DFT results

HgF2 in P42/mnm
functional: HSE06
calculated band gap: 2.81 eV

tetragonal NiGe3P4 in I-42m
functional: r2SCAN+rVV10
calculated band gap: 0.06 eV

tetragonal AuInSb in P4/nmm
functional: rSCAN
calculated band gap: 0.00 eV

rutile SnO2, +0.5% uniaxial strain parallel to [001]
functional: WC
calculated band gap: 0.81 eV
experiment: unstrained SnO2 (P42/mnm): band gap = 3.6 eV (300 K, optical)

La2ZnSi3O10 in P-1
functional: HSE06
calculated band gap: 6.15 eV

cubic AlN in F-43m
functional: LAK
calculated band gap: 4.37 eV
experiment: band gap = 5.4 eV (zincblende, 298 K)

niggliite (PtSn), under biaxial strain of -3.6% in the (0001) plane, other dimensions fixed
functional: optB88-vdW
calculated band gap: 0.00 eV
experiment: unstrained PtSn (B8_1, P63/mmc): band gap = 0 eV (a metal, no gap)

SiC in P3m1, -1.5% biaxial strain in the (0001) plane
functional: PBE+D3(BJ)
calculated band gap: 0.59 eV
experiment: unstrained SiC (phase not stated): band gap = 3.26 eV

zinc-blende InP in F-43m, -1.5% biaxial strain in the (001) plane
functional: GW (G0W0@LDA)
calculated band gap: 1.26 eV
experiment: unstrained InP (zincblende, F-43m): band gap = 1.34 eV (300 K, direct)

Pb2ZnO3 in C2/m
functional: HSE06@PBE
calculated band gap: 3.06 eV

hexagonal KTiCl3 in P63/mmc
functional: r2SCAN+rVV10
calculated band gap: 0.69 eV

monoclinic NbW2CN2 (100) in C2, 12.1 Å thick film
functional: r2SCAN
calculated band gap: 0.00 eV

orthorhombic ScNiB4 in Cmmm
functional: r2SCAN
calculated band gap: 0.00 eV

orthorhombic ZnBeSiO4 in I212121
functional: DD-r2SCANH with spin-orbit coupling
calculated band gap: 7.93 eV

RbBi2F7 in Cmm2
functional: HSE06
calculated band gap: 5.49 eV

PaPtZn2 in Fm-3m
functional: r2SCAN
calculated band gap: 0.00 eV

cubic K3VS4 in I-43m
functional: HSE06
calculated band gap: 2.46 eV

K2Ti4O9 in C2/m
functional: HSE06
calculated band gap: 4.81 eV
experiment: band gap = 3.54 eV (optical absorption edge)

orthorhombic NaSnVO4 in Cmcm
functional: HSE06
calculated band gap: 2.76 eV

trigonal K2Ga2Sb2O7 in P-3m1
functional: HSE06
calculated band gap: 4.35 eV

GeP in C2/m
functional: LDA
calculated band gap: 0.23 eV
experiment: band gap = 0.9 eV

half-Heusler ScNiSb, at 7.5 GPa
functional: LDA (VWN)
calculated band gap: 0.30 eV
experiment: ScNiSb (F-43m) at ambient pressure: band gap = 0.38 eV (Arrhenius fit of resistivity)

rhombohedral Cu3FePdO8 in R-3m
functional: r2SCAN
calculated band gap: 0.00 eV

half-Heusler TiCoSb, at 2 GPa
functional: r2SCAN
calculated band gap: 1.20 eV

tetragonal Pd6CuPb in P4/mmm
functional: r2SCAN
calculated band gap: 0.00 eV

cubic Rb2NaTmCl6 in Fm-3m
functional: HSE06
remark: 4f levels left out
calculated band gap: 6.57 eV

trigonal CaZn2P2 in P-3m1
functional: LDA
calculated band gap: 0.72 eV

TlGaCl4 in I41/a
functional: HSE06
calculated band gap: 5.11 eV

Rb2NiBr6 in P2/m
functional: r2SCAN+rVV10
calculated band gap: 1.56 eV

zinc-blende AlSb
functional: HSE06@PBE
calculated band gap: 1.77 eV
experiment: band gap = 1.6 eV (sphalerite, 298 K)

orthorhombic MgCd2S3 in Immm
functional: HSE06 with spin-orbit coupling
calculated band gap: 1.66 eV

trigonal ordered Sc0.5Ga0.5N in P3m1
functional: HSE06
calculated band gap: 3.49 eV